Computed values

1. LiCeTe$_{2}$ (R$\bar{3}$m, no. 166): r²SCAN+rVV10 shifted to the HSE06 gap long-wavelength refractive index 2.55, electronic contribution to the dielectric constant 6.51, index of refraction at 589 nm 2.78, long-wavelength birefringence 0.076, double refraction for 589 nm light 0.111, direct absorption edge (α = 1 μm⁻¹) 2.23 eV
2. TiSn$_{7}$O$_{16}$ (Immm, no. 71), neutral tin vacancy (V$_\text{Sn}$), site 4i at 0 0 0.25, Sn-rich: r2SCAN formation energy 11.49 eV
3. Ca$_{2}$PF (Pmmn, no. 59): HSE06 calculated E$_{gap}$ 1.89 eV
4. Hf$_{12}$AgC$_{8}$S$_{8}$ (R$\bar{3}$m, no. 166): r2SCAN density 9.07 g/cm3, cohesive energy per atom 6.93 eV atom⁻¹, D(E$_{F}$) 0.124 per eV per atom
5. AcCoN3 (C2/m): r2SCAN electron mass parallel to the b-axis 1.3 m_e, electron effective mass along a direction 4° from the reciprocal axis c* 1.4 m_e, m$_{e}$* at 4° from a 3.0 m_e
6. Na$_{2}$TiF$_{5}$ (P2$_{1}$/c, no. 14): r²SCAN+U ΔE$_{f}$ -3.37 eV atom⁻¹
7. LiEuLuSe$_{3}$ (C2/m, no. 12): r2SCAN electric field gradient V$_{zz}$ at Li -0.11 ×10²¹ V/m², EFG asymmetry parameter η at the Li site 0.56, size of the Li NMR quadrupolar coupling C$_{Q}$ 0.103 MHz, highest-frequency Li NQR line 0.054 MHz, electric field gradient V$_{zz}$ at Eu 5.86 ×10²¹ V/m², EFG asymmetry parameter η at the Eu site 0.11
8. AgCu$_{2}$TeSe (P2$_{1}$/m, no. 11): r2SCAN ε$_{2}$^inter(3 eV) 7.6, ε$_{2}$^inter(5 eV) 7.8
9. MgPdPt6 (P4/mmm): r2SCAN 400–700 nm absorption cross section per volume of a sphere in water in the small-particle limit 14 μm²/μm³, 700–1350 nm absorption cross section per volume of a sphere in water in the small-particle limit 2.6 μm²/μm³
10. Cu$_{3}$Nb$_{7}$O$_{19}$ (P6$_{3}$/m, no. 176), pH: 7: a Pourbaix diagram (r²SCAN+U, with tabulated energies of ions and oxides) Pourbaix decomposition energy at pH 7 and 1.23 V 0.09 eV atom⁻¹, atomic fraction lost to dissolution or gas evolution at pH 7 and 1.23 V (excluding O and H) 0.00 %, volume of oxygen-bearing solid decomposition products relative to the original volume at 1.23 V and pH 7 1.0
11. Ba$_{2}$AuP (I4$_{1}$/amd, no. 141): AMSET without the carriers' screening of phonons (r²SCAN's bands fitted to HSE06's, with spin-orbit coupling) AMSET-calculated hole mobility μ$_{h}$ at 600 K 8 cm²/Vs, maximum p-type power factor at 600 K from AMSET 10.4 μW/(cm K²), AMSET thermopower at 600 K for 10¹⁹ cm⁻³ hole doping 462 μV K⁻¹, maximum p-type thermoelectric figure of merit at 600 K (assumed κ$_{L}$) 0.49, AMSET-calculated p-type mobility at 600 K along the axis with the second-highest mobility 11 cm²/Vs, intrinsic hole–polar-phonon scattering rate at 600 K 223.8 per ps
12. Y$_{3}$SbO$_{7}$ (P$\bar{1}$, no. 2): r2SCAN O a-axis RMS displacement at 298 K 0.074 Å, square root of the b-axis mean-square displacement of O at 298 K 0.083 Å, root-mean-square displacement of oxygen along the c axis at 298 K 0.079 Å
13. Er$_{2}$Ni$_{2}$Cd (P4/mbm, no. 127): r²SCAN with the coupling to phonons γ (r2SCAN) 12.45 mJ/(mol K²)
14. KHC$_{3}$O$_{2}$ (P2$_{1}$/c, no. 14), at 300 K: r2SCAN a-axis phonon thermal conductivity κ$_{ph}$ 0.85 W/m·K, κ$_{L}$ along c 1.5 W/m·K
15. YPaSe$_{4}$ (C2/m, no. 12): r²SCAN+rVV10 constant-volume specific heat capacity at 298 K 0.226 J g⁻¹ K⁻¹
16. InNbSeS (P3m1): r2SCAN average net Bader charge per In atom 0.36 e, average net Bader charge per Nb atom 1.50 e, average net Bader charge per Se atom -0.84 e, average net Bader charge per S atom -1.02 e